{"compound": "YZr3N4", "space_group": "Pm-3m", "method": "DFT-r2SCAN", "volume [Å³/atom]": 12.6}
{"compound": "YbAu2", "space_group": "P6/mmm, #191", "measured": "YbAu2 (I4/mmm): volume 19.54 Å³/atom (diffraction)", "method": "LAK", "volume [Å³/atom]": 22.9}
{"compound": "Ba2LaSnSe5", "space_group": "Cmc21, #36", "method": "r2SCAN+rVV10", "field gradient Vzz (La) [×10²¹ V/m²]": 6.54, "field gradient's asymmetry (La)": 0.10, "quadrupole coupling size (La) [MHz]": 32.6, "highest NQR line (La) [MHz]": 6.98, "field gradient Vzz (Sn) [×10²¹ V/m²]": 14.4, "field gradient's asymmetry (Sn)": 0.92}
{"compound": "Pd7Ge2Bi", "space_group": "I4/mmm, #139", "method": "DFT-r2SCAN", "interband ε2 (3 eV)": 11, "interband ε2 (5 eV)": 7.1}
{"compound": "Zr6CSn", "space_group": "R-3, #148", "method": "DFT-PBEsol", "remark": "without LO-TO splitting", "highest zone-center phonon [cm-1]": 588}
{"compound": "V2FeNiSn2", "space_group": "I-42d, #122", "system": "neutral missing Ni atom (Va_Ni), 24 atoms per supercell, pure elements as reference", "method": "PET-OMat-S (machine-learned potential)", "formation energy [eV]": 1.77}
{"compound": "LiPb2InO6", "space_group": "R3", "method": "r2SCAN+SOC", "valence spin splitting [meV]": 10, "conduction spin splitting [meV]": 0.00, "conduction spin splitting coefficient α [eV Å]": 0.06}
{"compound": "Se2S", "space_group": "P1", "method": "r2SCAN+rVV10 shifted to the HSE06 gap", "computed onset above band gap [eV]": 0.12, "onset of direct absorption at 10 per μm [eV]": 2.66, "direct absorption at 589 nm [per μm]": 0.00, "efficiency of an ideal solar cell 0.5 μm thick by direct absorption [%]": 18.2}
{"compound": "gamma-CuCl", "measured": "formation enthalpy -137.2 kJ/mol, or -0.711 eV/atom", "method": "r2SCAN+D3", "formation energy [eV/atom]": -0.55}
{"compound": "LiCu3HfS4", "space_group": "P-43m, #215", "method": "DFT-HSE06", "computed least direct gap [eV]": 3.26, "computed band gap with spin-orbit coupling [eV]": 3.13, "computed least direct gap with spin-orbit coupling [eV]": 3.21}
{"compound": "orthorhombic La3Ni2O7(100)", "space_group": "Cmcm, #63", "system": "O-terminated, with La beneath, from the bulk band edges", "method": "DFT-r2SCAN", "surface electron affinity [eV]": 2.69}
{"compound": "Y2Ni2Zn3", "space_group": "C2/m, #12", "method": "DFT-r2SCAN", "field gradient Vzz (Y) [×10²¹ V/m²]": -3.51, "field gradient's asymmetry (Y)": 0.71, "field gradient Vzz (Ni) [×10²¹ V/m²]": 4.83, "field gradient's asymmetry (Ni)": 0.44, "quadrupole coupling size (Ni) [MHz]": 18.9, "highest NQR line (Ni) [MHz]": 9.77}
{"compound": "FeSi-type PtGa", "method": "DFT-r2SCAN", "elastic constant (C11) [GPa]": 275, "elastic constant (C12) [GPa]": 150, "elastic constant (C44) [GPa]": 62.5}
{"compound": "Y8CoAl3", "space_group": "P63mc, #186", "method": "DFT-r2SCAN", "bulk over shear modulus": 1.63, "longitudinal sound speed [km/s]": 4.69, "transverse sound speed [km/s]": 2.73, "mean sound speed [km/s]": 3.02, "Debye temperature [K]": 304, "minimum lattice thermal conductivity [W/(m K)]": 0.64}
{"compound": "MnPd6Ge", "space_group": "P4/mmm, #123", "method": "DFT-r2SCAN", "states at the Fermi level per eV per atom of its element (Mn 3d)": 0.18, "states at the Fermi level per eV per atom of its element (Pd 4d)": 0.68, "states at the Fermi level per eV per atom of its element (Ge 4s)": 0.12, "states at the Fermi level per eV per atom of its element (Ge 4p)": 0.22}
{"compound": "SrZnCl4", "space_group": "I41/a, #88", "method": "DFT-HSE06", "computed least direct gap [eV]": 5.89, "computed band gap with spin-orbit coupling [eV]": 5.86, "density [g/cm³]": 3.16, "energy above competing phases [meV/atom]": 8}
{"compound": "Al0.25Ga0.75As0.6875P0.3125–GaAs heterointerface, (001) orientation, at the in-plane lattice constant of GaAs", "method": "HSE06+SOC", "electron barrier from the first layer into the second [eV]": -0.319, "hole barrier from the first layer into the second [eV]": -0.232, "computed first layer's gap [eV]": 1.86, "computed second layer's gap [eV]": 1.30}
{"compound": "LiMg4Os2H13", "space_group": "P63/mmc", "method": "DFT-r2SCAN", "energy above hull [meV/atom]": 0.0, "cohesive energy [eV/atom]": 3.16, "density [g/cm³]": 4.71, "formation energy with spin-orbit coupling [eV/atom]": -0.405}
{"compound": "MgPd14Ga", "space_group": "P4/mmm", "method": "DFT-r2SCAN", "states at the Fermi level [per eV per atom]": 1.13}
{"compound": "Fe2PdAu", "space_group": "P4/mmm", "method": "DFT-r2SCAN", "magnetisation [T]": 1.35, "spin polarisation at Fermi level [%]": -66}
{"compound": "Ta5Nb", "space_group": "Cmmm", "method": "DFT-r2SCAN", "plasma frequency [eV]": 7.63, "rms Fermi velocity [×10⁵ m/s]": 5.62, "resistivity times mean free path [×10⁻¹⁶ Ω m²]": 5.02, "lowest plasma frequency [eV]": 7.13, "highest plasma frequency [eV]": 8.37, "resistivity times mean free path along best axis [×10⁻¹⁶ Ω m²]": 4.13}
{"compound": "Li5Cr2V3O10", "space_group": "P-1, #2", "method": "r2SCAN+U", "electrons per atom (filled shells, Cr 3d)": 4.1, "band centre from the valence band top (filled shells, Cr 3d) [eV]": -2.88, "electrons per atom (filled shells, V 3d)": 3.2, "band centre from the valence band top (filled shells, V 3d) [eV]": -2.56, "electrons per atom (filled shells, O 2p)": 5.1, "band centre from the valence band top (filled shells, O 2p) [eV]": -4.23}
{"compound": "ScZrCu", "space_group": "C2/m, #12", "method": "DFT-r2SCAN", "magnetisation [T]": 0.10, "spin polarisation at Fermi level [%]": -2}
{"compound": "Suzuki phase Na6CdCl8", "system": "Ag at the Cd position (Ag_Cd)", "method": "r2SCAN with HSE06 band edges", "remark": "further charges may be stable", "unpaired electrons (charge +1)": 2, "unpaired electrons (charge 0)": 1, "unpaired electrons (charge -1)": 0.00}